{"formula": "MgO2", "sg": "Cmcm", "xc": "PBEsol", "calculated Eg^dir [eV]": 2.567, "measured": "MgO2 (Pa-3): optical gap = 4.41 eV (nanostructure, UV-Vis absorption)"}
{"formula": "Pb2Ge2STe3", "sg": "R3m", "xc": "HSE06", "calculated Eg^dir [eV]": 1.208}
{"formula": "B6C", "sg": "R-3m", "xc": "HSE06", "remark": "doubtful", "calculated Eg^dir [eV]": 0.287}
{"formula": "Zr3N4", "sg": "R-3m", "case": "+1.6% (0001) biaxial strain", "xc": "r²SCAN", "calculated Eg^dir [eV]": 1.377, "measured": "unstrained Zr3N4 (cubic (c-Zr3N4), I-43d): band gap = 1.6 eV"}
{"formula": "WMoS4", "sg": "P-6m2", "case": "-3% strain applied along the [11-20] axis", "xc": "revPBE0", "calculated Eg^dir [eV]": 2.861, "measured": "unstrained Mo0.5W0.5S2 (alloy, 2H, P63/mmc): smallest direct gap = 1.94 eV (80 K, reflectance spectroscopy)"}
{"formula": "In4AlP2As3", "sg": "R3m", "xc": "HISS", "calculated Eg^dir [eV]": 1.398}
{"formula": "zinc-blende BeSe", "case": "-0.8% (110) biaxial strain", "xc": "DD-RSH-CAM", "calculated Eg^dir [eV]": 5.859, "measured": "unstrained BeSe (zincblende, F-43m): smallest direct gap = 5.5 eV (direct gap at zone centre)"}
{"formula": "B2Al2NP3", "sg": "C2", "xc": "DD-RSH-CAM", "calculated Eg^dir [eV]": 0.888}
{"formula": "Na3TaF8", "sg": "C2/c", "xc": "LDA", "calculated Eg^dir [eV]": 4.869}
{"formula": "SnGe5Se12", "sg": "C2", "case": "+2% strain applied along the [100] axis", "xc": "WC", "calculated Eg^dir [eV]": 1.492}
{"formula": "CsCl-type H4NF", "xc": "TPSS", "calculated Eg^dir [eV]": 6.920}
{"formula": "NiAs-type MgSe", "case": "-0.75% (0001) biaxial strain", "xc": "HSE06", "calculated Eg^dir [eV]": 3.486, "strain energy Es [meV/atom]": 1.093, "average in-plane stress (σxx + σyy)/2 (tensile > 0) [GPa]": -1.200, "measured": "unstrained MgSe (zinc blende, F-43m): band gap = 4.05 eV (300 K)"}
{"formula": "NaPSSe2", "sg": "Immm", "xc": "HSE06", "calculated Eg^dir [eV]": 2.058}
{"formula": "YScIn2N4", "sg": "C2/m", "xc": "LDA", "calculated Eg^dir [eV]": 1.865}
{"formula": "Hf2TiSe6", "sg": "C2/m", "case": "+1% uniaxial strain along [010]", "xc": "BEEF-vdW", "remark": "doubtful: the gap is so narrow that the bands may be crossed or inverted", "calculated Eg^dir [eV]": 0.081}
{"formula": "CuSnSbSe3", "sg": "P21/m", "case": "(110) surface, 10.7 Å film", "xc": "HSE06", "calculated Eg^dir [eV]": 1.337}
{"formula": "ZnGa2GeN4", "sg": "I-42m", "xc": "LDA+U", "calculated Eg^dir [eV]": 1.796, "measured": "ZnGa2GeN4 (alloy, P63mc): band gap = 3.02 eV"}
{"formula": "C8H5ClN4", "sg": "P-1", "case": "-0.5% (001) biaxial strain", "xc": "DD-r2SCANH", "calculated Eg^dir [eV]": 5.348}
{"formula": "SnTeS4", "sg": "C2/m", "xc": "HSE06+D3", "calculated Eg^dir [eV]": 1.497}
{"formula": "CdBr2", "case": "free-standing 2D crystal, uniaxially strained in-plane by -1%, normal to a shortest lattice vector", "xc": "PBEsol", "calculated Eg^dir [eV]": 3.307}
{"formula": "WSe2", "sg": "P63mc", "xc": "LDA", "calculated Eg^dir [eV]": 1.660, "measured": "WSe2 (2H, P63/mmc): smallest direct gap = 1.78 eV (single crystal, 117 K, A exciton series limit, n = 2 to 5, thickness above 200 nm, exciton absorption series)"}
{"formula": "calcite-type FeBO3", "case": "+2% strain applied along the [0001] axis", "xc": "r²SCAN", "calculated Eg^dir [eV]": 1.636}
{"formula": "KAgO2", "sg": "C2/c", "case": "+0.5% (001) biaxial strain", "xc": "r²SCAN", "calculated Eg^dir [eV]": 1.837}
{"formula": "K6OPo2", "sg": "P-3m1", "xc": "r²SCAN", "calculated Eg^dir [eV]": 1.621}